Q: What does r2SCAN+D3(BJ) give for Hf2PtS4Se2 [P3m1]?
A: The a-axis length is 3.644 Å, the c is 17.34 Å, the mass density is 6.983 g/cm3 and the average nearest-neighbor distance is 2.519 Å.

In the lab, MoO4Zn (P2/c) shows a = 4.698, b = 5.738, c = 4.896 Å (single crystal, 293 K, single-crystal X-ray diffraction, on the paper's own axes). In the lab, unstrained MoO4Zn (P-1) shows a density of 4.34 g/cm³.
Task: estimate the HSE result for MoO4Zn [P2/c] (+1.5% uniaxial strain parallel to [001]).
Answer: a-axis length 4.676 Å, b-axis length 5.741 Å, c 4.927 Å, mass density 5.658 g/cm3, average nearest-neighbor distance 1.839 Å and minimum distance from O to its nearest neighbors 1.756 Å

Q: What does r2SCAN+rVV10 give for ordered GeSe0.25Te0.75 [Pm] (+1.6% uniaxial strain parallel to [100])?
A: The a-axis length is 4.383 Å, the b-axis length is 4.094 Å, the c is 12.01 Å, the mass density is 5.802 g/cm3, the average nearest-neighbor distance is 2.710 Å and the minimum distance from Te to its nearest neighbors is 2.758 Å.

Task: estimate the r2SCAN+D3(BJ) result for Ru substituting for Si in CdI2-type SiS2 [P-3m1] (1 in 9).
Answer: a-axis length 3.301 Å, c 5.770 Å, average distance from the dopant site to its 6 nearest neighbors 2.353 Å and ΔV_atom/V_atom 0.267 %

Task: estimate the r²SCAN result for gallium replacing germanium (Ga_Ge) (5-fold site) in Ge2Ni2Zr [P4/nmm] (sublattice concentration 1/16).
Answer: a-axis length 3.841 Å, c 9.900 Å, average distance from the dopant site to its 5 nearest neighbors 2.345 Å and ΔV_atom/V_atom 0.113 %

Q: What does HSE06+D3 give for Ga3InSe2Te2 [Cm] (-2% uniaxial strain parallel to [010])?
A: The a-axis length is 17.33 Å, the b-axis length is 3.899 Å, the c is 6.928 Å, the mass density is 5.286 g/cm3, the average nearest-neighbor distance is 2.539 Å and the minimum distance from Ga to its nearest neighbors is 2.479 Å.

Experiment gives CrSb2 (Pnnm) a = 6.02 Å (γ oP6, on the paper's own axes).
Q: What does revPBE+D3 give for marcasite CrSb2 (remark: D3 may have made this false)?
A: The a-axis length is 5.928 Å, the b-axis length is 6.786 Å and the c is 3.271 Å.

Task: estimate the r²SCAN result for Ru2CuAl6 [C2/c] (-1% uniaxial strain along [010]).
Answer: a-axis length 7.180 Å, b-axis length 12.23 Å, c 7.132 Å, mass density 4.814 g/cm3, average nearest-neighbor distance 2.506 Å and minimum distance from Ru to its nearest neighbors 2.501 Å